First-principles data

formula & symmetry & case & method & remark & result & lab value \\
\hline
D022 VAl3 & I4/mmm & Pt substituting for Al (site 1 of 2), 1 in 27 & PET-MAD-S 1.6 (machine-learned potential) & - & substitution energy E_sub -0.24 eV & - \\
cubic SrMg & Pm-3m & - & LDA & - & V/N 33.5 Å³ per atom & - \\
Nb8Te3S & I4mm & - & rVV10 & - & formation energy from the elements -0.35 eV per atom & - \\
BaPd4O8 & R-3m & - & SevenNet-l3i5 (machine-learned potential) & - & wavenumber of the lowest-lying optical phonon at the Brillouin zone centre (negative if imaginary) 60.34 cm⁻¹ & - \\
orthorhombic BeIBr & Ima2 & - & r2SCAN + SOC & - & spin-splitting energy ΔE (VB) 6 meV; spin-splitting coefficient αVB 0.21 eV Å; magnitude of the conduction-band spin splitting 1 meV & - \\
monoclinic La8Sn3Sb3 & C2 & - & r2SCAN+rVV10 & - & inverse volume compressibility 52.6 GPa & - \\
ZnO & - & chlorine at the oxygen position adjacent to copper at the zinc position & PBE0 & - & binding energy of the complex (> 0 is attractive) for Cl_O⁺ + Cu_Zn⁰ ⇌ (Cl_O-Cu_Zn)⁺ 0.34 eV & - \\
hexagonal La2RuIn3 & P6_3/mmc & - & r²SCAN & - & Im ε_inter at ħω = 3 eV 13; Im ε_inter at ħω = 5 eV 8.1 & - \\
tetragonal Zr2Ni9Sn & P4/mmm & - & r²SCAN & - & Im ε_inter at ħω = 3 eV 20; Im ε_inter at ħω = 5 eV 7.1 & - \\
tetragonal Sc3Ru2Ir & P4/mmm & - & r²SCAN & - & Sc 3d projected DOS at the Fermi level (states/eV per Sc atom) 0.37; Ru 4d projected DOS at the Fermi level (states/eV per Ru atom) 0.46; Ir 5d projected DOS at the Fermi level (states/eV per Ir atom) 0.21 & - \\
KVCl6 & C2/c & (10-1) surface & r2SCAN+rVV10 & - & specific surface energy 0.16 J/m2 & - \\
cubic perovskite CsCdF3 & Pm-3m & at 300 K & r²SCAN & - & phonon frequency at which cumulative κ_lat reaches 50% of the total 75 cm⁻¹; phonon frequency at which cumulative κ_lat reaches 90% of the total 167 cm⁻¹ & - \\
orthorhombic K2RuONCl5 & Pnma & - & r²SCAN & - & V/N 24.0 Å³ per atom & volume = 23.17 Å³/atom (100 K, diffraction) \\
apatite-type Sr5(AsO4)3F & - & - & r²SCAN & without LO-TO splitting & maximum zone-center phonon frequency (no LO-TO splitting) 876 cm⁻¹ & - \\
tetragonal TlCuMnSe2 & I-4m2 & - & r²SCAN & - & in-plane (ab) hole effective mass 0.68 m_e & - \\
trigonal CaAlB3O7 & P3m1 & - & r²SCAN & - & ε∞ (r2SCAN) 3.08 & - \\
monoclinic BaScAsO5 & C2/c & neutral oxygen vacancy (site 2 of 3), relative to the pure elements, supercell of 32 atoms & r²SCAN & - & E_form 3.07 eV & - \\
monoclinic LiGa(SeO4)2 & C2/m & - & r²SCAN & - & ⟨V_Bader⟩(Li) 3.3 Å^3; ⟨V_Bader⟩(Ga) 6.9 Å^3; ⟨V_Bader⟩(Se) 8.1 Å^3; ⟨V_Bader⟩(O) 14.5 Å^3 & - \\
rock-salt CaS & Fm-3m & - & BLYP & - & formation energy from the elements -2.30 eV per atom & formation enthalpy = -480 kJ/mol (298 K) \\
tetragonal CsCd2Zn2As3 & P4mm & - & r2SCAN+rVV10 & - & electron density-of-states effective mass 0.61 m_e; CB effective density of states at 300 K 1.2e+19 per cm³; energy separation between the two lowest conduction bands 0.82 eV; hole mass 0.64 m_e; hole density-of-states effective mass 1.6 m_e; NV (300 K) 5.3e+19 per cm³ & - \\
trigonal BiCdIrO6 & P-31c & - & r²SCAN & - & 5d-projected electron count per Ir site in the occupied bands 6.1; band center ε_5d − E_VBM of occupied Ir states -4.63 eV; 2p-projected electron count per O site in the occupied bands 4.9; band center ε_2p − E_VBM of occupied O states -3.27 eV & - \\
monoclinic ordered WS1.5Te0.5 & Pm & - & rVV10 & - & V/N 20.8 Å³ per atom & - \\
monoclinic TlPb2YBr8 & P2/m & - & r2SCAN shifted to the HSE06 gap + SOC & - & optical absorption edge at 1 μm⁻¹ (direct transitions only) 3.20 eV; calculated optical absorption onset relative to Eg 0.37 eV; optical absorption edge at 10 μm⁻¹ (direct transitions only) 3.67 eV; direct absorption coefficient at 589 nm 0.00 per μm; photovoltaic efficiency limit of a 0.5 μm film from direct optical transitions 2.5 % & - \\
rhombohedral ZnHfO3 & R3c & - & r2SCAN+D3(BJ)-ATM & without LO-TO splitting & maximum zone-center phonon frequency (no LO-TO splitting) 763 cm⁻¹ & - \\